Calculated properties

DFT (r2SCAN) gives Ti4PdS8 (C2/m) a mean atomic volume of 18 Å^3/atom.

DFT (r2SCAN) predicts that La2FeRhO6 (P21/c) has a mean atomic volume of 12 Å^3/atom.

In experiments on PdTi2 (I4/mmm), the volume is 16.00 Å³/atom (diffraction). r²SCAN+rVV10 predicts that MoSi2-type PdTi2 (I4/mmm) has a mean atomic volume of 16 Å^3/atom.

r²SCAN+U gives yttrium nickelate (R-3c) a mean atomic volume of 10 Å^3/atom.

DFT (r2SCAN) gives SrNi2Sb2 (I4/mmm) a mean atomic volume of 21 Å^3/atom.

DFT (r2SCAN) gives FeNiRhPd (Pmmm) a mean atomic volume of 13 Å^3/atom.

DFT (r2SCAN) predicts that Cu2La3 (P4/mbm) has a mean atomic volume of 27 Å^3/atom.

In experiments on unstrained HgS (F-43m), the volume is 25.05 Å³/atom (diffraction). DFT (r2SCAN) predicts that beta-mercury(II) sulfide (biaxially strained by +1% in the (001) plane) has a mean atomic volume of 26 Å^3/atom.

DFT (r2SCAN) predicts that Mg2SrTe3 (P-3m1) has a mean atomic volume of 30 Å^3/atom.

DFT (r2SCAN) gives PdSbO4 (Pnc2) a mean atomic volume of 11 Å^3/atom.

Measurements on NdCrO4 (I41/amd) find a volume of 14.26 Å³/atom (diffraction). r²SCAN+U gives neodymium chromate(V) (I41/amd) a mean atomic volume of 14 Å^3/atom.

MS-PBEl predicts that ordered Cs0.5Na0.5LaO2 (P-6m2) has a mean atomic volume of 19 Å^3/atom.